| Crystal | Symmetry | System | observed | Method | Result |
|---|---|---|---|---|---|
| ferroelectric lithium tantalate | R3c, no. 161 | -1% [1-100] uniaxial strain | unstrained LiTaO3 (R3c): volume = 10.56 Å³/atom (diffraction) | GGA-PBEsol | atomic volume 10 Å³/atom |
| AgAlSe<sub>2</sub>(101)/InGaO<sub>3</sub>(11-20) | - | - | - | r2SCAN+rVV10 | ideal work of separation (W<sub>sep</sub>) 1.38 J m-2; shortest nearest-neighbour distance across the interface 1.69 Å; interface dipole 1.29 eV |